Cr2GaC (chromium gallium carbide) (space group P6_3/mmc), double counting: fixed, bands: pbesol, kelvin: 600 by PBEsol+DMFT at 600 K with a fixed double counting, paramagnetic → theoretical paramagnetic-phase band gap from dynamical mean-field theory 0.0 eV, DMFT quasiparticle mass enhancement m*/mb 1.82, DMFT-calculated electronic heat capacity coefficient per f.u. 21.5 mJ/(mol K²), largest long-lived local moment of the paramagnet along a single axis from dynamical mean-field theory 0.89 μ_B, maximum instantaneous local moment along a single axis (DMFT) 2.16 μ_B; vs experimental value: Cr2GaC (Cr2AlC type, P63/mmc): band gap = 0 eV (a metal, no gap), Sommerfeld coefficient = 20.248 mJ/(mol K²) (specific heat)
rutile-type ruthenium(IV) oxide, double counting: following, bands: pbesol, kelvin: 600 by PBEsol+DMFT at 600 K with no U on the anions, paramagnetic → theoretical paramagnetic-phase band gap from dynamical mean-field theory 0.0 eV, DMFT quasiparticle mass enhancement m*/mb 1.20, DMFT-calculated electronic heat capacity coefficient per f.u. 5.1 mJ/(mol K²), largest long-lived local moment of the paramagnet along a single axis from dynamical mean-field theory 0.18 μ_B, maximum instantaneous local moment along a single axis (DMFT) 1.51 μ_B; vs experimental value: RuO2 (P42/mnm): band gap = 0 eV (a metal, no gap), Sommerfeld coefficient = 5.13 mJ/(mol K²) (from 1.1 to 10 K, from the heat capacity, on a single crystal)
monoclinic iron germanide by PBEsol+DMFT at 600 K with a fixed double counting, paramagnetic → theoretical paramagnetic-phase band gap from dynamical mean-field theory 0.0 eV, DMFT quasiparticle mass enhancement m*/mb 2.77, DMFT-calculated electronic heat capacity coefficient per f.u. 33.1 mJ/(mol K²), maximum instantaneous local moment along a single axis (DMFT) 2.11 μ_B, long-time local moment from DMFT 1.33 μ_B; vs experimental value: FeGe (P213): Sommerfeld coefficient = 10.6 mJ/(mol K²) (at low temperatures, from the heat capacity, on single crystals); FeGe (hexagonal kagome (CoSn type), P6/mmm): band gap = 0 eV (metallic, no gap)
V2CAs MAX phase by r²SCAN+DMFT at 600 K with a fixed double counting, paramagnetic → theoretical paramagnetic-phase band gap from dynamical mean-field theory 0.0 eV, DMFT quasiparticle mass enhancement m*/mb 1.20, DMFT-calculated electronic heat capacity coefficient per f.u. 7.7 mJ/(mol K²), maximum instantaneous local moment along a single axis (DMFT) 1.77 μ_B, largest long-lived local moment of the paramagnet along a single axis from dynamical mean-field theory 0.10 μ_B; vs experimental value: band gap = 0 eV (MAX phase, a metal, no gap), Sommerfeld coefficient = 11.68 mJ/(mol K²) (MAX phase, low-temperature heat capacity)